Simulation summary

| formula | symmetry | case | measured | functional | average volume per atom [Å³ per atom] |
|---|---|---|---|---|---|
| triclinic TiNi4Pt7 | P-1 | - | - | DFT-r2SCAN | 14 |
| rhombohedral ZnSnSi2O6 | R-3 | - | - | r²SCAN+rVV10 | 12 |
| Cs2PaSe3 | Cmcm | - | - | r²SCAN+rVV10 | 41 |
| trigonal B3PAsSb | P3m1 | at 8 gigapascals | - | LAK | 14 |
| GdZnPO | R-3m | - | - | DFT-PBEsol | 16 |
| rhombohedral InTeS2 | R-3m | - | - | r²SCAN+rVV10 | 25 |
| A15 Cr3Si | - | - | volume 11.81 Å³/atom (diffraction) | BEEF-vdW | 11 |
| rhombohedral KNaHCl | R3m | - | - | DFT-r2SCAN | 23 |
| tetragonal La5Ag2Sb | I4/mcm | - | - | DFT-r2SCAN | 31 |
| orthorhombic PbDyCuSe3 | Pnma | - | - | DFT-r2SCAN | 24 |
| tetragonal Ti5IrZn2 | I4/mmm | - | - | DFT-r2SCAN | 16 |
| hexagonal YbZnPb | P6_3mc | - | - | DFT-r2SCAN | 24 |
| cubic Y3ScO | Pm-3m | - | - | r²SCAN+rVV10 | 23 |
| monoclinic IrCuS4 | P2/m | - | - | r²SCAN+D3(BJ)-ATM+SOC | 17 |
| trigonal Li3LaBi2 | P-3m1 | - | volume 24.06 Å³/atom (200 K, diffraction) | r²SCAN+rVV10 | 24 |
| MgHf3N4 | Pm-3m | - | - | DFT-PBEsol | 11 |
| kesterite Cu2ZnGeS4 | - | - | - | optB88-vdW | 19 |
| rhombohedral NiAuIn2 | R3m | - | - | DFT-HSE06 | 20 |
| orthorhombic Mg14TiVO16 | Pmmm | - | - | r²SCAN+U | 9 |
| monoclinic Tl3Tb2DySe6 | C2/m | - | - | r²SCAN+rVV10 | 29 |
| TiTaPtAl5 | P4/mmm | - | - | SevenNet-l3i5 (machine-learned potential) | 16 |
| Sr3Lu2Ag2O5Se2 | I4/mmm | - | - | DFT-PBEsol | 18 |
| orthorhombic Ca3RhAg2 | Cmmm | - | - | DFT-r2SCAN | 23 |
| tetragonal CaBi2S2F4 | I4/mmm | - | - | DFT-r2SCAN | 16 |
| cubic Ba2YTaO6 | Fm-3m | - | - | r²SCAN+rVV10 | 15 |
| orthorhombic MnAuInTe3 | Cmcm | - | - | r²SCAN+rVV10 | 26 |
| K2TaNbO6 | R3m | 2 + 2 superlattice | - | DFT-PBEsol | 13 |
| monoclinic Ag2CaCl4 | C2/m | - | - | PET-OMAD-S (machine-learned potential) | 25 |
| TiPd7 | Fm-3m | +3% biaxial strain in the (001) plane | - | DFT-HSE06 | 15 |
| tetragonal WAgGa2 | P4/mmm | - | - | DFT (LDA) | 15 |
| InGaAl4P6 | P3m1 | -1% biaxial strain in the (0001) plane | - | GFN1-xTB (tight binding) | 22 |
| tetragonal Sc4Rh3Al16 | P4/mmm | - | - | DFT-r2SCAN | 17 |